DFT results

[r²SCAN+U] Fe₂CuLi₃O₆ (space group C2/m, no. 12): total magnetic moment per atom = 0.0 μB/atom
[r²SCAN with HSE06 band edges] bytízite (Cu₃SbSe₃), Se(Sb), at the chemical potential limit most favorable to the defect: defect formation enthalpy with the Fermi energy at midgap = 1.34 eV
[r2SCAN] IrHf₂Ge₂ (space group C2/m, no. 12): mean interband ε″ (800–2500 nm) = 26
[SevenNet-0+D3(BJ) (machine-learned potential)] TiZrHf₂S₄Se₄ (space group C2/m, no. 12): heat of formation = -1.4 eV/atom
[PET-MAD-S 1.6 (machine-learned potential)] SrHgSi (space group P63/mmc), +2.4% uniaxial strain along [0001], other dimensions held: min. optical phonon freq. at Γ (imag. as negative) = 38.77 cm^-1
[HSE06] AlB2-type CrB₂: DOS within ~0.2 eV of EF = 0.172 states/eV per atom, spin polarization P close to the Fermi level = 6.61 %, maximum local spin moment = 2.477 Bohr magnetons; vs observed: ordered moment = 0.5 μB (for Cr, in a cycloidal order, by neutron scattering, on a very thin sample)
[PBEsol] GaPd₄La₂As₃ (space group C222, no. 21), Au(Pd) (site 3 of 3), substituted fraction x = 1/12: DOS within ~0.4 eV of EF = 0.453 states/eV per atom
[r²SCAN+rVV10 with HSE06 band edges] cubic CdSe(110) covered by C49 ZrSi₂(010) (remark: this method failed a lab check: a barrier's change between two metals on one substrate): n-type barrier height = -0.15 eV, p-type barrier height = 1.54 eV
[r2SCAN] Si₁₉C₂₀ (space group P31m, no. 157): crystal density = 3.23 g/cm³, energy above the lowest-energy combination of other phases = 41 meV per atom, atomization energy per atom = 6.43 eV/atom
[r2SCAN] InGaP₂(110) with a CoAl overlayer: interface energy per unit area = 1.32 J m⁻²
[r2SCAN] InMgLaSr (space group P4mm, no. 99): D(EF) = 0.66 per eV per atom
[r²SCAN+rVV10] H₉Si₃N (space group P1̄, no. 2): average N Bader charge = -2.40 e, average H Bader charge = -0.69 e, average Si Bader charge = 2.88 e